Calculated properties

At the r2SCAN+SOC level, tetragonal Rh₂MnSb shows a spin magnetisation of 0.85 T.
According to DFT (LDA), MnGa2 (P4/mmm) has a formation energy per atom of -0.19 eV per atom.
According to DFT (r2SCAN), Ta₃Mo₂Fe (P4/mmm) has a real dielectric function ε1(633 nm) of 1.7 and an absorptive part ε2 of the complex permittivity for 633 nm light of 23.
According to DFT (r2SCAN), NbNiCuAl (P-6m2) has a formation energy per atom of -0.30 eV per atom.
According to r2SCAN+rVV10, Zn₄Te₃Se (P4̄3m) has a convex hull distance ΔE_hull of 18 meV/atom, a cohesive energy of the solid of 2.71 eV per atom, a density ρ of 5.63 g/cc and an energy of formation including the spin-orbit interaction of -0.583 eV per atom.
At the r2SCAN+U level, La2CoMnO6 (R-3) (remark: without LO-TO splitting) shows an ω_max(Γ) of 640 cm-1. Experimentally, La2CoMnO6 (P21/c) has a highest zone-centre phonon of 642 cm⁻¹ (polycrystal, 295 K, Raman).
At the DFT (r2SCAN) level, the ErPt₃/AlN(0001) contact shows an interfacial energy γ of 1.60 J m⁻².
At the rev-vdW-DF2 level, hcp zinc metal shows a longitudinal velocity of sound of 3.99 km/s, a S-wave velocity VS of 2.29 km/s and a θ_Debye of 287 K. Experimentally, it has a longitudinal speed of sound of 4210 m/s, or 4.21 km/s (rolled), a transverse speed of sound of 2.44 km/s (polycrystal, 295 K) and a Debye temperature of 234 K (hexagonal).
According to SCAN, Ca₂PdCuP₂ (P6̄m2) (+2% isotropic strain within the (0001) plane) has a volume of 19.6 Å^3/atom.
At the DFT (r2SCAN) level, NaAg5Cl6 (C2/m) shows an effective mass of holes in a direction inclined at 9° to [101̄] of 1.1 m0, an effective mass of holes in a direction inclined at 9° to [101] of 1.4 m0 and an effective mass of holes in the b direction of 3.0 m0.
At the DFT (r2SCAN) level, U₃Ir₃Sb₄ (I4̄3d) shows an avg. Bader charge (U) of 1.60 e, an avg. Bader charge (Ir) of -1.40 e and an avg. Bader charge (Sb) of -0.16 e.
At the HSE06+SOC level, the junction between Si₀.₅₆₂₅Ge₀.₄₃₇₅ and Si₀.₉₀₆₂₅Sn₀.₀₉₃₇₅, coherently strained to (110)-oriented Si₀.₉₀₆₂₅Sn₀.₀₉₃₇₅ shows a conduction band lineup (second layer measured from the first layer) of -0.215 eV, a valence band lineup (first layer measured from the second layer) of 0.0693 eV and a theoretical band gap of the first layer of 1.01 eV.
At the DFT (r2SCAN) level, Y₂MgAl (Fm3̄m) shows a reflectance dip wavelength of 390 nm and a dip reflectance of 49 %.
At the hybrid DFT (HSE06) level, NbRuMo₂ (P4/mmm) shows a Debye temperature derived from elastic moduli of 415.3 K.
According to DFT (r2SCAN), FeCo₄Ga (C2/m) has an elastic stiffness constant C11 of 285 GPa, an elastic stiffness constant C12 of 155 GPa, an elastic stiffness constant C13 of 122 GPa, an elastic stiffness constant C22 of 250 GPa, an elastic stiffness constant C23 of 150 GPa and an elastic stiffness constant C33 of 249 GPa.
At the DFT (r2SCAN) level, Hf₂Fe₂CoRhAl₂ (P4̄m2) shows an elastic stiffness constant C11 of 364 GPa, an elastic stiffness constant C12 of 112 GPa, an elastic stiffness constant C13 of 112 GPa, an elastic stiffness constant C33 of 366 GPa, an elastic stiffness constant C44 of 125 GPa and an elastic stiffness constant C66 of 127 GPa.